formula; symmetry; experiment; theory; V/N [Å³ per atom]
Sr2NiO3; Immm; -; r²SCAN; 14.1
Tb5Tl3; P63/mcm; volume 28.78 Å³/atom (diffraction); r²SCAN; 29.3